Computed values

Formula  Space group  Case  experimental value  Theory  Cell volume per atom [Å3/atom]
zinc-blende GaP  F-43m  +0.75% biaxial strain in the (001) plane  unstrained GaP (F-43m): volume 20.24 Å³/atom (diffraction)  rSCAN  20.7
Mg₃NF₃  #221  (111)-plane biaxial strain: +2.4%  unstrained Mg3NF3 (Pm-3m): volume 10.71 Å³/atom (diffraction)  PET-OMAD-S (machine-learned potential)  11.1
Pt  -  -  volume 15.08 Å³/atom (diffraction)  r²SCAN  15.3
Rh₂UO₆  #162  -  -  r2SCAN+rVV10  12.4
Mn₂CoSn₃  #65  -  -  r²SCAN  19.3
Zn₂Pt₃O₈  #12  -  -  r²SCAN  12.0
Sr₂AlTaO₆  #87  -  -  PBE  12.1
zinc blende CdS  -  (001)-plane biaxial strain: -1.5%  unstrained CdS (F-43m): volume 24.81 Å³/atom (diffraction)  PET-OMat-S (machine-learned potential)  25.9
L12 AgAu3  Pm-3m  -  -  SevenNet-l3i5 (machine-learned potential)  18.1
NaAg₂TaTe₄  #111  -  -  r²SCAN  39.3
Hg₄CdO₅  #5  -  -  r2SCAN+rVV10  15.4
Sr₂NbMoO₆  #14  -  -  HSE06  12.9
Ba₂ZrSnO₆  #225  -  -  HSEsol  14.0
alpha-MoB₂  -  pressurized to 15 GPa  MoB2 (P6/mmm) at ambient pressure: volume 8.27 Å³/atom (diffraction)  PBE  8.4
As₂Se₂S  #9  -  -  HSE06+D3  24.3
zinc blende HgTe  -  pressurized to 8 GPa  HgTe (F-43m) at ambient pressure: volume 33.85 Å³/atom (diffraction)  PET-OMAD-S+D3(BJ) (machine-learned potential)  29.5